With B3LYP, we obtain for schafarzikite (FeSb2O4) a spin moment of Fe of 3.45 μB. Measurements on it find an ordered moment of 3.8 μB (for Fe, 4.2 K, neutron powder diffraction).

With MS0, we obtain for SnSi2Ge3 (P3m1) (-1% biaxial strain in the (0001) plane) an energy relative to the unstrained cell of 3.254 meV/atom and a mean in-plane stress, positive in tension of -2.013 GPa.

Calculations on tetragonal EuAcS2 (P4/mmm, tetragonal) with r2SCAN+rVV10 yield a mean Bader charge (Eu) of 1.40 e, a mean Bader charge (Ac) of 1.78 e and a mean Bader charge (S) of -1.59 e.

With r2SCAN+rVV10, we obtain for the 121Sb Mössbauer spectrum of orthorhombic Sn2SbTe4 (Cmmm, orthorhombic) an isomer shift against InSb (Sb) of -6.21 mm/s, a quadrupole coupling (Sb) of -1.22 mm/s, a field gradient Vzz (Sb) of 2.78 ×10²¹ V/m² and a field gradient's asymmetry (Sb) of 0.96.

Calculations on CaMoAsO6 (P312) (on the lattice of BaMoAsO6) with PBEsol yield a lowest optical phonon at the zone centre (negative if imaginary) of -51.66 cm⁻¹.

With r2SCAN, we obtain for tetragonal Zr2Pd2GaSb (I-42d, tetragonal) a shear modulus of 57.9 GPa, a Young's modulus of 151 GPa, a Poisson ratio of 0.31, a density of 7.94 g/cm³, a hydrostatic bulk modulus of 130 GPa and a universal anisotropy index of 0.21.

Calculations on triclinic C10H13NOS (P-1, triclinic) with r2SCAN+rVV10 yield a bulk over shear modulus of 2.20, a longitudinal sound speed of 3.66 km/s, a transverse sound speed of 1.95 km/s, a mean sound speed of 2.17 km/s, a Debye temperature of 308 K and a minimum lattice thermal conductivity of 0.95 W/(m K).

With r2SCAN+rVV10, we obtain for rhombohedral Cs4HgSb2 (R-3m, rhombohedral) an energy above hull of 0.0 meV/atom, a cohesive energy of 1.94 eV/atom, a density of 4.33 g/cm³ and a formation energy with spin-orbit coupling of -0.606 eV/atom.

Calculations on hexagonal yttrium manganite (P63cm, hexagonal) with LDA yield a volume of 12 Å³/atom. Experimentally, it has a volume of 12.41 Å³/atom (293 K, diffraction).

With rev-vdW-DF2, we obtain for tetragonal RbKCaH4 (I4mm, tetragonal) a volume of 20 Å³/atom.

Calculations on CuH2C10O4F12 (P-1) with r2SCAN+rVV10 yield an elastic constant (C44) of 4.8 GPa, an elastic constant (C55) of 8.1 GPa, an elastic constant (C66) of 11.7 GPa, an elastic constant (C14) of 0.0 GPa, an elastic constant (C15) of 1.3 GPa and an elastic constant (C16) of -3.2 GPa.

Calculations on monoclinic Tl4WF7 (C2/m, monoclinic) with r2SCAN+U yield a mean field temperature of 118 K, a Curie Weiss temperature of -118 K, a magnon bandwidth of 20 meV and a fastest magnon speed of 13 km/s.